Computed values

Ag2WTe4 in I-42m / rev-vdW-DF2 (remark: without LO-TO splitting) / top optical phonon: 219 cm⁻¹
BaZn3Si in R3m / BEEF-vdW / density of states within about 0.2 eV of the Fermi level: 0.505 states/eV per atom
La2Pd4Cu3 in C2/m, (001) slab, slab: large / the study of adsorption in HSE06+D4 (starting from r2SCAN's structures) / adsorption energy of CO by HSE06+D4: -1.335 eV
antiperovskite Sm3AlC / r2SCAN / colour CIELAB (L*): 75 / colour CIELAB (a*): 3 / colour CIELAB (b*): -7 / colour CIELAB (C*): 8
Lu7YO12 in I212121 / r2SCAN shifted to the HSE06 gap / refractive index at long wavelengths: 1.92 / electronic permittivity: 3.70 / refractive index at 589 nm: 1.95 / birefringence at long wavelengths: 0.001 / birefringence at 589 nm: 0.002 / Abbe number: 48
NiPt in R-3m / r2SCAN / energy of formation: -0.11 eV per atom [expt.: NiPt (P4/mmm): formation enthalpy -19 kJ/mol (298 K, calorimetry)]
Y2ZnS4 in Fd-3m, conduction electrons / r2SCAN + spin-orbit coupling / Seebeck coefficient at 900 K (doping 1e+18 per cm³): -470 μV/K / Seebeck coefficient at 900 K (doping 1e+19 per cm³): -280 μV/K / Seebeck coefficient at 900 K (doping 1e+20 per cm³): -115 μV/K
Y2Ni4GeP3 in P-4m2 / r2SCAN / bulk modulus: 150 GPa
CuInGeSe4 in I-4, (001) surface, ending in 2 Se over CuIn, from the bulk band edges / HSE06 / surface electron affinity: 4.17 eV
Zn7CuO8 in P4/mmm, +2% isotropic strain within the (110) plane / PBEsol+DMFT / largest lasting moment of a d shell in the paramagnet: 0.929 μB / largest instantaneous moment of a d shell: 0.966 μB
Sr2Pb2HoCu3O8 in P4/mmm / r2SCAN+U / nearest neighbours (Cu–O): 1.86 Å / nearest neighbours (Pb–O): 2.15 Å / nearest neighbours (Ho–O): 2.38 Å / nearest neighbours (Sr–O): 2.57 Å
Mg8InGa2 in C2/m / r2SCAN / field gradient Vzz (In): -4.01 ×10²¹ V/m² / field gradient's asymmetry (In): 0.29 / quadrupole coupling size (In): 74.8 MHz / highest NQR line (In): 12.4 MHz / field gradient Vzz (Ga): 2.62 ×10²¹ V/m² / field gradient's asymmetry (Ga): 0.73